Simulation summary

According to DFT (r2SCAN), a random alloy of (La₀.₇₅Lu₀.₂₅)₂O₃ (Ia-3) has an alloy mixing energy E_mix of 33.2 meV/atom, an alloy interaction parameter of 0.443 eV per shared site, a density of 6.65 g/cm3 and a relative volume of mixing ΔV_mix/V_Vegard of -0.1 %.
According to DFT (r2SCAN), ScAuZn₁₁ (C2/m) has a color coordinate L* of 82, an a* of 3, a CIELAB b* of -4 and a C* (CIELAB color) of 5.
According to DFT (r2SCAN), Si(111) contacted by SrSi has an interface energy E_int of 0.494 J/m².
At the SevenNet-l3i5 (machine-learned potential) level, AgMn₂GaTe₄ (I-42m) (using the AgMn₂InTe₄ cell parameters) shows a lowest zone-center optical phonon frequency (negative if imaginary) of 44.81 cm⁻¹.
At the r2SCAN+rVV10 with HSE06 band edges level, F on S's site in Zn2P2S6 (C2/m) (site 8j at 0.25 0.33 0.25, in the growth that favours it most) shows a ΔHf (EF = E_VBM + Eg/2) of 0.89 eV.
According to HSE06+D3(BJ), InTe (C2/m) (using the InSe cell parameters) has a theoretical energy gap of 0.85 eV. Experimentally, unstrained InTe (I4/mcm) has a band gap of 0.22 eV (polycrystal, optical absorption).
According to G0W0+BSE, GeH4 (C2/c) has an Eb (lowest direct exciton) of 0.581 eV and an index of refraction at 589 nm (excitons included) of 2.189.
According to r2SCAN+U, KTl₄Np₃O₁₂ (I4/mmm) has a formation energy of -2.21 eV per atom.
At the hybrid DFT (HSE06) level, Rb₂PbNiCl₆ (Fm-3m) shows a theoretical energy gap of 3.34 eV.
According to PET-OMAD-S (machine-learned potential), PtS (P4₂/mmc) has a cell volume per atom of 18.3 Å³/atom. When it is measured, the volume is 18.36 Å³/atom (diffraction).
According to PBEsol+D3(BJ), Be₃ZnTe₃S (Ima2) (remark: doubtful: it includes the strain energy of another functional's geometry) has a total energy with respect to the R3m-ordered phase of 5.130 meV/atom.
According to r2SCAN+rVV10, C₁₂H₁₆B₂Mg (P2₁/c) has a B 2p electron count per atom (filled states) of 2.2, a boron 2p band centre (filled states only, valence band top at zero) of -3.90 eV, a C 2p electron count per atom (filled states) of 3.3, a carbon 2p band centre (filled states only, valence band top at zero) of -4.37 eV, a H 1s electron count per atom (filled states) of 0.7 and a hydrogen 1s band centre (filled states only, valence band top at zero) of -5.29 eV.
According to DFT (r2SCAN), SbAs (Pnma) has a density of 5.70 g/cm3, a decomposition energy (negative if stable) of 1 meV/atom and a cohesive energy (E_coh) of 2.71 eV per atom. In the lab, SbAs (allemontite, R-3m) shows a density of 6.277 g/cm³ (calculated from lattice constants, X-ray density).
According to SOGGA, AgLiAl₂Se₄ (I-4) has a cell volume per atom of 23.2 Å³/atom.
According to DD-RSH-CAM, S vacancy in BaPd2S4 (P21/m) (site 2e at 0.8 0.25 0.51) has a (0/+1) thermodynamic transition level above the valence band edge of 0.53 eV and a (0/+1) thermodynamic transition level below the conduction band edge of 1.51 eV.
According to DFT (r2SCAN), Fe3C (R-3c) has a theoretical energy gap of 0.00 eV. Measurements on Fe3C (Pnma) find a band gap of 0 eV (a metal, no gap).
At the DFT (r2SCAN) level, K2HgGeSe4 (I-42m) shows a stiffness matrix element C33 of 73.63 GPa, a stiffness matrix element C44 of 8.69 GPa, a Voigt-Reuss-Hill Poisson ratio ν_VRH of 0.279, an aggregate compressional wave velocity VP of 2.872 km/s, a transverse elastic wave velocity in the polycrystal of 1.590 km/s and an elastic Debye temperature θD of 173.6 K.
At the DFT (r2SCAN) level, Mg₇Pd₂In₂ (Immm) shows a (ρλ)_max (worst transport axis) of 16.6 ×10⁻¹⁶ Ω m².
At the DFT (r2SCAN) level, KBiMgF6 (P-31c) shows an electron eff. mass (ab plane) of 1.4 m0 and an electron effective mass along the c axis of 1.6 m0.
At the DFT (r2SCAN) level, CaZnSnO₄ (Imma) shows an average Bader charge of Ca of 1.58 e, an average Bader charge of Zn of 1.34 e, an average Bader charge of Sn of 2.52 e and an average Bader charge of O of -1.36 e.
According to DFT (PBEsol), Sc₄AuAg₂Cd (R-3m) has a formation energy of -0.45 eV per atom.
At the DFT (r2SCAN) level, Sr₃ZnTa₂O₉ (P-3m1) shows a cell volume per atom of 12.9 Å³/atom.
At the DFT (r2SCAN) level, Au5Ag (P-6m2) (remark: doubtful) shows a DOS near EF (about ±0.4 eV) of 0.307 states/eV per atom.
According to DFT (r2SCAN), AgCuZrSe₃ (Cmcm) has a formation energy relative to the convex hull of 47 meV/atom, a cohesive energy (E_coh) of 4.16 eV per atom and a density of 6.61 g/cm3.
At the DFT (r2SCAN) level, LaMgCuGa (F-43m) shows a color coordinate L* of 81, an a* of 2, a CIELAB b* of 6 and a C* (CIELAB color) of 7.
According to r2SCAN+rVV10, 1T-NbS2 (P-3m1) has a real part of the dielectric function at 633 nm of -0.73 and an imaginary part of the relative permittivity at 633 nm of 6.5.
At the DFT (r2SCAN) level, Na₃U₂PuN₆ (C2/m) shows a density of states effective mass for electrons of 9.1 m0, an electron effective density of states (Nc) at room temperature of 6.9e+20 cm⁻³, a gap to the next-higher conduction band in the same spin channel of 0.00 eV, a ΔE from CBM to opposite-spin CBM of 0.16 eV, a valence-band hole effective mass of 49 m0 and a density-of-states mass md* for holes of 13 m0.
At the DFT (r2SCAN) level, Mn (Im-3m) shows a magnetization M of 0.00 Bohr magnetons per atom.
At the DFT (r2SCAN) level, Ca₂GeN₂ (P4₂/mbc) shows a Ge 4s electron count per atom (filled states) of 1.3, a barycentre of the filled part of the Ge 4s band referenced to the Fermi energy of -9.06 eV, a Ge 4p electron count per atom (filled states) of 2.1, a barycentre of the filled part of the Ge 4p band referenced to the Fermi energy of -3.70 eV, a N 2p electron count per atom (filled states) of 4.6 and a barycentre of the filled part of the N 2p band referenced to the Fermi energy of -2.60 eV.
At the r2SCAN+U level, Rb₃Na₂UF₉ (P-3m1) shows a formation energy relative to the convex hull of 65 meV/atom and a density of 4.35 g/cm3.
At the DFT (r2SCAN) level, Eu2GeO4(CO3) (P-1) shows a first-neighbor distance r(C–O) of 1.28 Å, a first-neighbor distance r(Ge–O) of 1.73 Å and a first-neighbor distance r(Eu–O) of 2.30 Å.
At the DFT (r2SCAN) level, a (101)-oriented Nb₄NiP surface (P4/mcc) (terminated by 2 Nb over NiP) shows an outward shift δz of outer Nb atoms with respect to mid-slab of -0.21 Å.